{"formula": "LiAgPuCl6", "sg": "P-31c, No. 163", "xc": "HSE06 hybrid DFT", "calculated bandgap energy [eV]": 2.0}
{"formula": "La2Se2S", "sg": "Cmc21, No. 36", "case": "(1 0 0) slab, top layer La2Se2S, then La2Se2S", "xc": "r2SCAN+rVV10", "calculated E_g(surface) [eV]": 1.19}
{"formula": "KLi2CuF8", "sg": "P-1, No. 2", "xc": "HSE06 hybrid DFT", "largest magnitude of the magnetisation integrated over one Cu-centred atomic sphere [μB]": 0.58, "largest magnitude of the magnetisation integrated over one F-centred atomic sphere [μB]": 0.48}
{"formula": "TmCo2B2C", "sg": "I4/mmm", "case": "(101) surface, ending in half a plane of Tm over Co", "xc": "r2SCAN meta-GGA", "Δz of surface Tm (positive away from the slab center) [Å]": -0.23}
{"formula": "spinel MnV2O4", "xc": "optB88-vdW", "Mn spin moment [μB]": 3.68, "V spin moment [μB]": 1.38, "experiment": "ordered moment 4.2 μB (for Mn, roughly, at 5 K, by neutron diffraction, on a powder), ordered moment 1.3 μB (for V, roughly, at 5 K, by neutron diffraction, on a powder)"}
{"formula": "In2CrVO6", "sg": "R3, No. 146", "xc": "r2SCAN+U", "bulk modulus [GPa]": 195}
{"formula": "CaNi6Ge4", "sg": "P-6m2, No. 187", "xc": "r2SCAN meta-GGA", "real relative permittivity (n² − k²) at 633 nm": -2.0, "absorptive part ε_2 of the complex permittivity for 633 nm light": 21}
{"formula": "Ba4Y2Fe2O11", "sg": "Pmc21, No. 26", "xc": "r2SCAN meta-GGA", "cell volume per atom [Å³ per atom]": 16, "experiment": "volume 15.66 Å³/atom (diffraction)"}
{"formula": "SrAg2InSe4", "sg": "I-42m, No. 121", "xc": "r2SCAN+rVV10", "ΔH_f [eV atom⁻¹]": -0.8}
{"formula": "Ru4Ni2Al3Ga3", "sg": "I4/mmm, No. 139", "xc": "r2SCAN meta-GGA", "near-Fermi-level density of states (DOS, window half-width ≈ 0.4 eV) [states/eV per atom]": 0.547, "VRH shear modulus G [GPa]": 103.6, "Young's modulus (Voigt–Reuss–Hill average) [GPa]": 265.6, "frequency of the highest optical mode at Γ in the computed cell [1/cm]": 328.7, "enthalpy of mixing ΔH_mix from the P4/mmm end members Ru2NiAl3 and Ru2NiGa3 [meV per atom]": 0.147, "Voigt-Reuss-Hill Poisson ratio ν_VRH": 0.282}
{"formula": "NiAl", "sg": "Pmmn, No. 59", "xc": "GGA-PBEsol", "lowest Γ-point phonon frequency excluding acoustic modes (imaginary reported as negative) [1/cm]": 105.9}
{"formula": "NaZr2BiTe2", "sg": "R-3m, No. 166", "case": "at a pressure of 3 GPa", "xc": "HSE06 hybrid DFT", "cell volume per atom [Å³ per atom]": 26}
{"formula": "Nb3W2B6", "sg": "Cmmm, No. 65", "xc": "r2SCAN meta-GGA", "Nb 4d electron count per atom (filled states)": 4.1, "occupied Nb 4d band centre relative to E_F [eV]": -3.97, "W 5d electron count per atom (filled states)": 4.9, "occupied W 5d band centre relative to E_F [eV]": -3.94, "B 2p electron count per atom (filled states)": 2.5, "occupied B 2p band centre relative to E_F [eV]": -5.57}
{"formula": "Y4Sb2AsTe", "sg": "P2/m, No. 10", "xc": "r2SCAN+rVV10", "Fermi-level DOS including spin-orbit effects [per eV per atom]": 0.23}
{"formula": "CaZnSbH", "sg": "P3m1, No. 156", "xc": "r2SCAN shifted to the HSE06 gap", "ordinary index n_o at 589 nm (E ⊥ c)": 3.80, "refractive index for 589 nm light polarised parallel to the c-axis": 3.30}
{"formula": "PbO", "sg": "Cmcm, No. 63", "xc": "r2SCAN+rVV10", "a-axis electron effective mass [mₑ]": 0.27, "electron effective mass along the c axis [mₑ]": 0.44, "electron m* (∥ b) [mₑ]": 0.84}